DFT-r2SCAN gives PdBaNaH₃ (P6₃/mmc) an effective mass of electrons in the (001) plane of 0.98 m0 and an effective electron mass in the c direction of 0.26 m0.

r2SCAN+rVV10 gives Si₀.₅₅Ge₀.₄₅O₂ glass (remark: a learned potential made the glass; the cells have voids) a minimum thermal conductivity κ_min at 300 K from the Cahill model of 0.84 W m⁻¹ K⁻¹, a Cahill–Pohl κ_min in the high-temperature limit of 0.92 W m⁻¹ K⁻¹, a longitudinal wave velocity of 4.74 km/s and a shear wave speed of 2.81 km/s.

DFT-HSE06 predicts that strontium orthostannate (P2₁/c) (+1.6% uniaxial deformation along [010], cell otherwise fixed) has a calculated lowest direct bandgap of 4.008 eV. As measured, unstrained Sr2SnO4 (Cmce) has an optical gap of 4.6 eV (roughly, at an unstated temperature, by optical absorption).

DFT-PBEsol predicts that In₂RbKAs₂O (Cm) (sheared by +1.5% between the [010] and [100] axes) has a frequency of the lowest Γ-point optical mode (negative values denote imaginary frequencies) of 64.73 cm⁻¹.

HSE06 + SOC predicts that hole carriers in LaAgC₂O₆ (C2/c) (remark: The holes are so heavy that they may hop rather than move in bands, which the calculation assumes) has a thermopower at 300 K for a doping level of 1e+18 cm⁻³ of 810 μV/K, a thermopower at 300 K for a doping level of 1e+19 cm⁻³ of 612 μV/K, a thermopower at 300 K for a doping level of 1e+20 cm⁻³ of 413 μV/K and a thermopower at 300 K for a doping level of 1e+21 cm⁻³ of 213 μV/K.

DFT-r2SCAN gives Ba₅Ge₃ (P4/ncc) an average interband ε₂ between 800 and 2500 nm of 12.

r2SCAN+D3(BJ) predicts that a 2D slab of SnMgSi₂O₆ (two monolayers in the same orientation, tin above magnesium) has a bilayer E_bind per unit area of 0.363 J m-2.

DFT-r2SCAN gives SnAg₃Y₂S₆ (C2/m) a mean Bader atomic volume of silver of 18.9 Å³, a mean Bader atomic volume of yttrium of 14.3 Å³, a mean Bader atomic volume of tin of 18.4 Å³ and a mean Bader atomic volume of sulfur of 25.2 Å³.

DFT-r2SCAN gives W₂ZnMgN₄ (P3̄m1) an energy separation between the two highest valence bands of 1.00 eV.

r2SCAN+rVV10 shifted to the HSE06 gap gives In₅Cl₉ (R3̄c) an ordinary refractive index at 589 nm of 2.12 and a refractive index n_c at 589 nm of 2.10.

DFT-r2SCAN gives ordered Hf₀.₂₅Ti₀.₇₅ (P6₃/mmc) a free-carrier plasma frequency of 3.60 eV, a root mean square (RMS) electron velocity on the Fermi surface of 3.30 ×10⁵ m/s and a λ × ρ_0 of 13.3 ×10⁻¹⁶ Ω m².

DFT-r2SCAN gives ordered LaSn₀.₅Si₀.₅ (Amm2) a compression modulus of 61 GPa.

r2SCAN+rVV10 gives CuCs₂Br₂Cl₂ (Cmce) a local magnetic moment on Cu of 0.54 Bohr magnetons, a local magnetic moment on Br of 0.09 Bohr magnetons and a local magnetic moment on Cl of 0.08 Bohr magnetons.

DFT (LDA) gives AsFCl₂ (Cm) (P = 4.5 GPa) a V/N of 18.6 Å³/atom.

DFT-HSE06 predicts that IrSiTe(010) surface (P2₁/c) (slab thickness = 6.3 Å) has a surface electron affinity of 4.61 eV.

DFT-r2SCAN predicts that Zn₅FeHf₆ (Immm) has a magnitude of the Hf spin magnetic moment with spin-orbit coupling of 0.12 Bohr magnetons, a magnitude of the Fe spin magnetic moment with spin-orbit coupling of 1.76 Bohr magnetons and a net spin moment with SOC of 0.32 μB per formula unit.

HSE06 + SOC gives holes in ZrNI (R-3m) a maximum PF/τ at 300 K of 4.1 ×10¹⁰ W/(m K² s), a maximum PF/τ at 600 K of 11 ×10¹⁰ W/(m K² s) and a maximum PF/τ at 900 K of 19 ×10¹⁰ W/(m K² s).

DFT-r2SCAN predicts that CdMgSi₂As₄ (I4̄) (-2.4% axial strain in the [110] direction) has a frequency of the lowest Γ-point optical mode (negative values denote imaginary frequencies) of 63.66 cm⁻¹, a one-third of the trace of the high-frequency dielectric tensor of 9.918 and a n_avg (long-wavelength limit, mean over directions) of 3.149.

HSE06 + SOC gives holes in CuAuGa2S4 (I-4) a thermopower at 900 K for a doping level of 1e+18 cm⁻³ of 757 μV/K, a thermopower at 900 K for a doping level of 1e+19 cm⁻³ of 558 μV/K, a thermopower at 900 K for a doping level of 1e+20 cm⁻³ of 363 μV/K and a thermopower at 900 K for a doping level of 1e+21 cm⁻³ of 182 μV/K.

r2SCAN+rVV10 predicts that W₃Te₄Se₂ (P6̄m2) has a calculated smallest direct gap including spin–orbit coupling (SOC) of 0.19 eV.

r2SCAN+rVV10 gives C₉H₆DyN₃O₇ (P1̄) (remark: 4f levels left out) an energy above hull (E_hull) of 174 meV per atom and a density ρ of 2.74 g/cm³.

BEEF-vdW gives Ga₂Sr₃As₄ (C2/m) (+0.5% axial strain in the [010] direction) a DOS within ~0.2 eV of E_F of 0.079 states/eV per atom.

DFT-r2SCAN predicts that the (010) surface of Cu2SiSeTe2 (Cmc21) (10.5 Å film) has an average nearest-neighbour interatomic distance of 2.408 Å, a distance between the top and bottom atomic planes of the slab of 7.400 Å and a shortest interatomic distance of 2.220 Å.

r2SCAN+rVV10 gives ZnTiF₆·6H₂O (R3̄) a vibrational Helmholtz free energy at 50 K of 177 meV per atom, a vibrational Helmholtz free energy at 100 K of 175 meV per atom, a vibrational Helmholtz free energy at 200 K of 166 meV per atom, a vibrational Helmholtz free energy at 298 K of 152 meV per atom, a vibrational Helmholtz free energy at 600 K of 80 meV per atom and a vibrational Helmholtz free energy at 1000 K of -60 meV per atom.

r2SCAN+rVV10 gives geminite (CuHAsO₄·H₂O) a magnetic moment per atom of 0.00 Bohr magnetons per atom.

DFT-r2SCAN gives the (100) surface of VOs (Pm-3m) (ending in V over Os) a workfunction of 3.58 eV.

DFT-r2SCAN gives palladium tetrafluoride (Fdd2) (at a temperature of 300 K) a lattice thermal conductivity (κ_l) along [100] of 3.9 W m⁻¹ K⁻¹, a lattice contribution to the b-axis thermal conductivity of 5.2 W m⁻¹ K⁻¹ and a κ_L along c of 2.8 W m⁻¹ K⁻¹.

PET-OMat-S (machine-learned potential) gives IrPTe (P2₁3) a polycrystalline P-wave velocity of 5.290 km/s, a v_t (polycrystal) of 3.093 km/s and a Debye temperature from elastic constants of 384.2 K.

DFT-r2SCAN predicts that the Bi 4f core level of BiInO3 (Pna21) (reference: bismuth, in space group 166) has a binding energy below the valence band edge of 157.15 eV, a binding energy shift ΔE_B of 0.15 eV, an initial-state contribution to the core-level shift of -1.08 eV and a final-state screening contribution to the chemical shift of 1.23 eV.

DFT-HSE06 gives Ag2PuF6 (Immm) a calculated E_g of 2.66 eV.

DFT-r2SCAN predicts that Hf₄CN₃ (Pm3̄m) has a n(Hf 5d) per atom summed over filled states of 2.4, an occupied Hf 5d band center relative to the Fermi level of -4.65 eV, a n(C 2p) per atom summed over filled states of 3.4, an occupied C 2p band center relative to the Fermi level of -4.16 eV, a n(N 2p) per atom summed over filled states of 4.1 and an occupied N 2p band center relative to the Fermi level of -5.75 eV.

DFT-HSE06 gives interstitial N in amorphous In2O3 (mean over sites) (remark: this method failed its lab check; a learned potential made the glass; often metastable) a (-2/-3) CTL above the VBM of 2.33 eV, a (-2/-3) CTL below the CBM of -0.22 eV, a (+1/-1) CTL above the VBM of 2.54 eV, a (+1/-1) CTL below the CBM of -0.43 eV, a (0/-2) CTL above the VBM of 2.76 eV and a (0/-2) CTL below the CBM of -0.65 eV.